Experimental results

Task: give the experimental result for CoHgC4Se4N4 (I-4, 28 atoms per cell, 213 K, diffraction).
Answer: volume of the unit cell 588 Å³, or 21.00 Å³ per atom

Q: What volume of the unit cell has been measured for LaSbSe2O (P4/nmm, Z = 2, powder, X-ray diffraction)?
A: 246.3 Å³, or 24.63 Å³ per atom.

Task: give the experimental result for CaRh2 (C15, Fd-3m, 24 atoms per cell).
Answer: volume of the unit cell 426.1 Å³, or 17.75 Å³ per atom

Q: What volume of the unit cell has been measured for NaErSe2 (α-NaFeO2 type, R-3m, Z = 3, hexagonal axes)?
A: 301.5 Å³, or 25.12 Å³ per atom.

Task: give the experimental result for CaN6 (Fddd, 56 atoms per cell, single crystal, single-crystal X-ray diffraction).
Answer: volume of the unit cell 744.5 Å³, or 13.30 Å³ per atom

Q: What volume of the unit cell has been measured for CaCO3 (C2/c, Z = 12, diffraction)?
A: 722 Å³, or 12.03 Å³ per atom.

Q: What volume of the unit cell has been measured for TlBiSe2 (rhombohedral, R-3m, 12 atoms per cell, hexagonal axes)?
A: 347.7 Å³, or 28.97 Å³ per atom.

Task: give the experimental result for BaFe2As2 (Fmmm, 20 atoms per cell, 100 K, diffraction).
Answer: volume of the unit cell 405.6 Å³, or 20.28 Å³ per atom

Q: What volume of the unit cell has been measured for Tl (α, hcp, P63/mmc, 2 atoms per cell)?
A: 56.07 Å³, or 28.04 Å³ per atom.

Q: What volume of the unit cell has been measured for NaSmSe2O7 (P21/c, Z = 4, diffraction)?
A: 609.4 Å³, or 13.85 Å³ per atom.

Q: What volume of the unit cell has been measured for Sm2O3 (cubic, Ia-3, 80 atoms per cell)?
A: 1277 Å³, or 15.97 Å³ per atom.

Q: What volume of the unit cell has been measured for BiCuTeO (P4/nmm, 8 atoms per cell)?
A: 155.5 Å³, or 19.44 Å³ per atom.